Calculated properties

When Zr3HfN4 (Cmmm) is calculated with r2SCAN, the density of states within about 0.2 eV of the Fermi level is 0.327 states/eV per atom, the shear modulus (Hill average) is 158.5 GPa, the Young's modulus (Hill average) is 396.8 GPa, the Poisson's ratio (Hill average) is 0.252, the longitudinal speed of sound in a polycrystal is 7.357 km/s and the transverse speed of sound in a polycrystal is 4.237 km/s.

When NiSO4 (Cmcm) is measured, the formation enthalpy is -872.9 kJ/mol (298.15 K). When NiSO4 (Cmcm, orthorhombic) is calculated with PBE, the formation energy is -1.09 eV/atom.

Experimentally, unstrained TiPd3 (Pm-3m) has a volume of 13.94 Å³/atom (diffraction). We ran PBEsol on L12 TiPd3 (Pm-3m, cubic) (+1.6% [001] uniaxial strain) and found that its volume is 14.5 Å³/atom.

As measured, NaNCO (R3m) has a formation enthalpy of -405 kJ/mol (298.15 K, critically evaluated thermochemical data). We ran WC on NaNCO (R3m, rhombohedral) and found that its formation energy is -0.95 eV/atom.

Measurements on La2O2S (hexagonal, P-3m1) at ambient pressure find a thermal conductivity of 0.05 W/(cm K) (single crystal). When hexagonal La2O2S (at 2 gigapascals) is calculated with PBEsol, the lowest optical phonon at the zone centre (negative if imaginary) is 108.3 cm⁻¹, the mean lattice thermal conductivity at 300 K is 13.62 W/(m K), the lattice thermal conductivity across the c axis at 300 K is 14.97 W/(m K), the lattice thermal conductivity along the c axis at 300 K is 10.93 W/(m K) and the mean lattice thermal conductivity at 300 K with a single isotope of each element is 13.65 W/(m K).

When CaMg2F6 (P-31m, trigonal) is calculated with a hybrid's calculation of manganese's light (HSE06 ΔSCF on r²SCAN+U's structure, scaled to measurement), the energy of Mn²⁺'s emission is 2.46 eV.

Measurements on ZrO2 (P21/c) find a volume of 11.72 Å³/atom (diffraction). When anatase-type ZrO2 (I41/amd) is calculated with PET-OMAD-S (machine-learned potential), the volume is 14.2 Å³/atom.

Experiment gives LiBr(H2O) (phase not stated) a density of 2.51 g/cm³. We ran r²SCAN+rVV10 on LiBr·H2O (Cmcm, orthorhombic) and found that its density is 2.82 g/cm³ and its cohesive energy is 3.50 eV/atom.

When rock-salt LaP (Fm-3m) (+1.5% uniaxial strain along [001]) is calculated with MACE-MPA-0 (machine-learned potential), the energy relative to the unstrained cell is 2.602 meV/atom and the uniaxial stress, positive in tension is 1.957 GPa.

We ran SevenNet-0 (machine-learned potential) on HfNiGe2 (Pmn21) (-2.4% uniaxial strain along [001]) and found that its volume is 16.1 Å³/atom.

When CoAlCr2O6 (R3, rhombohedral) is calculated with PBE, the calculated band gap is 0.71 eV.

When RbNbS3 (Cmc21, orthorhombic) is calculated with r²SCAN+rVV10, averaged at 300 K, the mean hole mass is 1.58 mₑ.

When hexagonal close-packed Lu (+2% [0001] uniaxial strain) is calculated with PBE, the density of states within about 0.2 eV of the Fermi level is 1.786 states/eV per atom, the mean Fermi velocity is 2.879 10⁵ m/s, the energy relative to the unstrained cell is 3.211 meV/atom and the uniaxial stress, positive in tension is 1.578 GPa.

We ran r2SCAN on RuZn2H6 (Fm-3m, cubic) and found that its calculated least direct gap is 2.94 eV.

When LiWO3 (Cc, monoclinic) is calculated with r²SCAN+U (remark: the magnetic order is undecided), the largest atomic moment is 0.48 μB, the magnetisation is 0.23 T, the size of the spin polarisation at Fermi level is 100 % and the lead of parallel spins over the best other order is 3 meV per magnetic atom.

In the lab, unstrained TlBr (cubic, Pm-3m) shows a band gap of 2.68 eV (298 K). We ran HSE06@PBE on rocksalt TlBr (Fm-3m, cubic) (in the unit cell of TlCl) and found that its calculated band gap is 2.47 eV.